r2SCAN+rVV10 run on AgSn2Se3 (space group Immm) finished: enthalpy of formation = -0.37 eV/atom
PET-OMat (a learned potential that was trained on PBE), at its own relaxed structure and not DFT's run on MnP-type PtSi finished: enthalpy of formation = -0.67 eV/atom; vs observed: formation enthalpy = -120 kJ/mol (298.15 K)
r2SCAN+U+rVV10 run on K₂TlCu₂Cl₆ (space group C2/m, monoclinic) finished: enthalpy of formation = -1.28 eV/atom
r²SCAN run on LaNi₂RuGa₄ (space group R3̄m, rhombohedral) finished: enthalpy of formation = -0.49 eV/atom
r2SCAN+rVV10 run on Sr2LaUS6 (space group P21/c) finished: enthalpy of formation = -2.17 eV/atom
r²SCAN run on ScRh2Pb (space group Fm-3m) finished: enthalpy of formation = -0.65 eV/atom
HSE06 run on Cu₂HgGeS₂Te₂ (space group C2, monoclinic) finished: enthalpy of formation = -0.30 eV/atom
r²SCAN run on Ca₆HfSe₅S₃ (space group Fmm2, orthorhombic) finished: enthalpy of formation = -2.23 eV/atom
r²SCAN run on ordered ZnGe₀.₅Si₀.₅P₂ (space group I4̄, tetragonal) finished: enthalpy of formation = -0.35 eV/atom
TPSS run on ordered Ta₀.₅Nb₀.₅PtS₃Se (space group Cm, monoclinic) (remark: doubtful: it includes the strain energy of another functional's geometry) finished: enthalpy of formation = -0.54 eV/atom
GGA-PBEsol run on HgGa2S2Se2 (space group C2) finished: enthalpy of formation = -0.54 eV/atom
LDA run on BaTiPb₂O₆ (space group F4̄3m, cubic) (remark: doubtful: it includes the strain energy of another functional's geometry) finished: enthalpy of formation = -2.29 eV/atom
LDA run on SrLi₆F₈ (space group R3̄, rhombohedral) (remark: doubtful: it includes the strain energy of another functional's geometry) finished: enthalpy of formation = -3.24 eV/atom
r²SCAN run on Nb₁₁RuSi₂₄ (space group C222, orthorhombic) finished: enthalpy of formation = -0.35 eV/atom
GGA-PBEsol run on NaBe₄P₃ (space group R3̄m, rhombohedral) finished: enthalpy of formation = -0.34 eV/atom
r2SCAN+rVV10 run on TlSc(AsO₄)₂ (space group I4̄m2, tetragonal) finished: enthalpy of formation = -1.82 eV/atom